Calculated properties

PBEsol+DMFT predicts that rutile VO₂ [P4₂/mnm] has an electronic specific heat coefficient of 20.535 mJ/(mol K²). PBEsol+DMFT predicts that TiAl₇ [Fm3̄m] has an electronic specific heat coefficient of 14.152 mJ/(mol K²). PBEsol+DMFT predicts that ScV₂B₆ [P6/mmm] (P6/mmm order with 50% unlike pairs) has an electronic specific heat coefficient of 8.100 mJ/(mol K²). PBEsol+DMFT predicts that the (111) face of RhO₂ [Pa3̄] (8.3 Å film) has an electronic specific heat coefficient of 9.771 mJ/(mol K²). PBEsol+DMFT predicts that FeS [P6₃/mmc] has an electronic specific heat coefficient of 11.020 mJ/(mol K²). When FeS (P4/nmm) is measured, the Sommerfeld coefficient is 3.8 mJ/(mol K²) (from 0.4 to 15 K, from the heat capacity, on crystals). PBEsol+DMFT predicts that a film, in (111) orientation, of Ti₆In₂N (about 10 Å thick (on the ordered crystal's own axes), with Al for the outermost In) has an electronic specific heat coefficient of 53.919 mJ/(mol K²). PBEsol+DMFT predicts that Rh₃GaC [Pm3̄m] has an electronic specific heat coefficient of 2.375 mJ/(mol K²). PBEsol+DMFT predicts that Pd₈Ga [I4/mmm] has an electronic specific heat coefficient of 25.200 mJ/(mol K²). PBEsol+DMFT predicts that Rh₇Pt [Immm] has an electronic specific heat coefficient of 31.408 mJ/(mol K²). PBEsol+DMFT gives Ti₃Se₅Te [P31m] an electronic specific heat coefficient of 6.858 mJ/(mol K²). PBEsol+DMFT gives CaRu₂S₅O [Cm] (-2% uniaxial strain along [100]) an electronic specific heat coefficient of 10.368 mJ/(mol K²). PBEsol+DMFT gives NbW₂ [Fd3̄m] an electronic specific heat coefficient of 9.513 mJ/(mol K²). PBEsol+DMFT predicts that ScRu₂As₂ [Fmmm] has an electronic specific heat coefficient of 5.855 mJ/(mol K²). PBEsol+DMFT predicts that the (101) face of Co₃Si [I4/mcm] (6.0 Å film) has an electronic specific heat coefficient of 34.296 mJ/(mol K²). PBEsol+DMFT predicts that Co₂Pt [P3̄m1] has an electronic specific heat coefficient of 48.15 mJ/(mol K²). PBEsol+DMFT predicts that IrCoCu₂Al₆ [P3m1] (+6.75% shear strain between [0001] and [1-100]) has an electronic specific heat coefficient of 5.90 mJ/(mol K²). PBEsol+DMFT predicts that hcp Fe [P63/mmc] (+2% uniaxial strain along [1-100]) has an electronic specific heat coefficient of 4.386 mJ/(mol K²). In experiments on unstrained Fe (bcc, Im-3m), the Sommerfeld coefficient is 5 mJ/(mol K²). PBEsol+DMFT gives Zr₂VS₄Se₂ [P3m1] an electronic specific heat coefficient of 20.574 mJ/(mol K²). PBEsol+DMFT gives TiZnMg₂ [P4/mmm] an electronic specific heat coefficient of 15.768 mJ/(mol K²). PBEsol+DMFT gives Hf4Fe4Cu2Rh2AlIn3 [Fmm2] an electronic specific heat coefficient of 39.26 mJ/(mol K²). PBEsol+DMFT gives SrRhGa [P4/nmm] (+1.5% biaxial strain in the (001) plane, other dimensions held) an electronic specific heat coefficient of 1.902 mJ/(mol K²). PBEsol+DMFT predicts that CoPt₂Cu₃ [Pmmm] (+1% biaxial strain in the (001) plane) has an electronic specific heat coefficient of 52.170 mJ/(mol K²). PBEsol+DMFT gives Hf₄Ir₂Co [R3̄m] an electronic specific heat coefficient of 20.482 mJ/(mol K²). PBEsol+DMFT predicts that CrSbBi [C2/m] (on the lattice of MoSbBi) has an electronic specific heat coefficient of 13.227 mJ/(mol K²).